First-principles data

W3HfC4 (C2/m); DFT-PBEsol; lowest Γ-point phonon frequency excluding acoustic modes (imaginary reported as negative): 14.18 cm^-1
Zr2N (I4_1/amd); hybrid DFT (HSE06) (remark: doubtful: it includes the strain energy of another functional's geometry); formation enthalpy: -1.34 eV atom⁻¹
Ba3PO2N2H (Pnma); hybrid DFT (HSE06); calculated direct band gap: 3.57 eV; calculated band gap with SOC: 3.53 eV
ZnRu4Ti3 (P4/mmm); DFT (r2SCAN); interband part of Im ε(ω) at a photon energy of 0.5 eV: 32; interband part of Im ε(ω) at a photon energy of 0.75 eV: 16; interband part of Im ε(ω) at a photon energy of 1 eV: 11; interband part of Im ε(ω) at a photon energy of 1.25 eV: 9.4; interband part of Im ε(ω) at a photon energy of 1.5 eV: 17; interband part of Im ε(ω) at a photon energy of 2 eV: 27
PtNaCsH6 (P312); DFT (r2SCAN); hull distance: 61 meV atom⁻¹; E_coh: 2.78 eV atom⁻¹; ρ: 3.88 g/cm^3; ΔHf (incl. SOC): -0.397 eV atom⁻¹
PtGd2BaO5 (P4/mbm), at 300 K; DFT (r2SCAN); lattice thermal conductivity κL of an individual 100 nm crystallite along the a axis: 2.3 W/(m K); lattice thermal conductivity along the b axis within a single 100 nm grain: 2.3 W/(m K); lattice thermal conductivity along the c axis within a single 100 nm grain: 3.0 W/(m K)
CuPt4Sr2Sb3 (P-4m2); DFT (r2SCAN); optical reflectivity R at 450 nm: 49 %; optical reflectivity R at 550 nm: 47 %; optical reflectivity R at 633 nm: 51 %; optical reflectivity R at 650 nm: 51 %
FeAgO3 (Pnma); r2SCAN+U; ρ: 6.14 g/cm^3; energy above the convex hull of competing phases: 59 meV atom⁻¹
Heusler GaFeNi2, double counting: fixed, bands: r2scan, kelvin: 600; r2SCAN+DMFT at 600 K with a fixed double counting; proportion of states on the magnetic ions at the poorer edge of the DMFT band gap, defined as 0 if the gap is absent or set by a broad band: 0.00 %; site-averaged persistent magnetic moment μ_Fe in DMFT: 2.48 Bohr magnetons
(0001)-oriented Tl2Sr surface (P6_3/mmc); r2SCAN+rVV10; surface energy γ: 0.76 J m⁻²
Ba3Li2NaH9 (P-3m1), at 300 K; DFT (r2SCAN); third-order force as a percentage of the second-order force for classical thermal displacements: 18; percent of heat-carrying phonon scattering due to four-phonon processes: 9; off-diagonal contribution to lattice thermal conductivity in percent: 8
IrCoCaAs2 (I-4m2); DFT (r2SCAN); EFG Vzz (Ca): -1.07 ×10²¹ V/m²; asymmetry parameter η of the Ca EFG tensor: 0.06; Ca quadrupolar coupling constant CQ (absolute value): 1.05 MHz; highest pure quadrupole resonance frequency of calcium: 0.226 MHz; asymmetry parameter η of the Co EFG tensor: 0.15
aluminum chloride oxide (Pmmn); optB88-vdW; formation enthalpy: -2.65 eV atom⁻¹; vs measured: formation enthalpy = -794.8 kJ/mol, or -2.746 eV/atom (powder, 298 K, solution calorimetry)
Cs2Y2NpS6 (C2/m); hybrid DFT (HSE06); calculated direct band gap: 3.04 eV
Ag5SbTe6 (C2/m); r2SCAN+rVV10; ρ × λ (worst axis): 20.0 ×10⁻¹⁶ Ω m²
orthorhombic Cs2Se3(010) on top of tetragonal BaWO4(001); r2SCAN+rVV10; ideal work of separation: 0.31 J m⁻²; smallest cross-interface atomic separation: 3.06 angstrom; interfacial dipole shift: -0.69 eV
Sr3GeO (Imma), conduction-band electrons; r2SCAN + spin-orbit coupling (remark: The undoped crystal's own electrons and holes change the coefficient by 10 μV/K or more up to 10¹⁸ per cm³ at 600 K and up to 10¹⁹ at 900 K, and the second set's often at heavier doping and lower temperature too. Those values hang on the gap, and on giving electrons and holes the same relaxation time. r2SCAN usually makes a gap too narrow. HSE06 gives these bands a gap of 0.56 eV); S (300 K, doping 1e+18 cm⁻³): -370 uV/K; S (300 K, doping 1e+19 cm⁻³): -187 uV/K; S (300 K, doping 1e+20 cm⁻³): -65 uV/K
Sc3Ni8Bi (P3m1); DFT (r2SCAN); ⟨q_Bader⟩(Sc): 1.53 e; ⟨q_Bader⟩(Ni): -0.56 e; ⟨q_Bader⟩(Bi): -0.15 e
Ta2V2C3 (C2/m), (201) surface; DFT (r2SCAN); surface energy γ: 2.31 J m⁻²
C6H4Br2O2S (Pc), +2% biaxial strain in the (001) plane; TASK; calculated band gap Eg: 3.81 eV
barium superoxide (C2); DFT (r2SCAN); band gap pressure coefficient: -26.7 meV/GPa; calculated band gap volume deformation potential: 0.96 eV; calculated direct band gap deformation potential ∂Eg,dir/∂ln V: 1.33 eV; logarithmic volume derivative of the magnetic moment: 0.20; hydrostatic bulk modulus: 35.9 GPa
Pt2Pd8Rh (C2/m); DFT (r2SCAN); total magnetic moment per atom: 0.51 μB/atom
In2SeS (P3m1); hybrid DFT (HSE06); calculated band gap Eg: 1.05 eV
HfBaN2 (P4/nmm), H interstitial (H_i); r2SCAN with HSE06 band edges; transition level ε(+1/-1) measured from the VBM: 1.94 eV
CdAl4Sb4Se (R3m); SevenNet-l3i5 (machine-learned potential); lowest Γ-point phonon frequency excluding acoustic modes (imaginary reported as negative): 28.30 cm^-1
Nb4Ta5 (Fmmm); DFT (r2SCAN) (remark: metallic, and in good metals electrons carry most of the heat); ratio of bulk modulus to shear modulus: 3.68; longitudinal sound velocity vL: 4.46 km s⁻¹; speed of sound (transverse waves): 1.99 km s⁻¹; average sound velocity: 2.25 km s⁻¹; Debye characteristic temperature: 255 K; κL,min: 0.68 W/(m K)
Nb0.5W0.5B (Cmcm), random substitutional alloy; DFT (r2SCAN); formation enthalpy: -0.63 eV atom⁻¹
Au2Pd5V (I4/mmm); DFT (r2SCAN) (remark: metallic, and in good metals electrons carry most of the heat); ratio of bulk modulus to shear modulus: 3.08; longitudinal sound velocity vL: 4.37 km s⁻¹; speed of sound (transverse waves): 2.08 km s⁻¹; average sound velocity: 2.34 km s⁻¹; Debye characteristic temperature: 280 K; κL,min: 0.77 W/(m K)
alpha-tricadmium diphosphide (P4_2/nmc); OFR2; calculated direct band gap: 0.11 eV; vs measured: band gap = 0.56 eV (tetragonal, low temperature, from Kane-model analysis, optical measurements)
HfZr2TiReOs3 (P4mm); PBEsol with the coupling to phonons, with spin-orbit coupling; electronic heat capacity coefficient γel (SOC included): 14.02 mJ/(mol K²)
AuCuPd2Sc2 (Amm2), on the lattice of Sc2Pd2AgAu; DFT (r2SCAN); calculated band gap Eg: 0.00 eV
V4RuS8 (P6_3/mmc); hybrid DFT (HSE06); calculated band gap Eg: 0.00 eV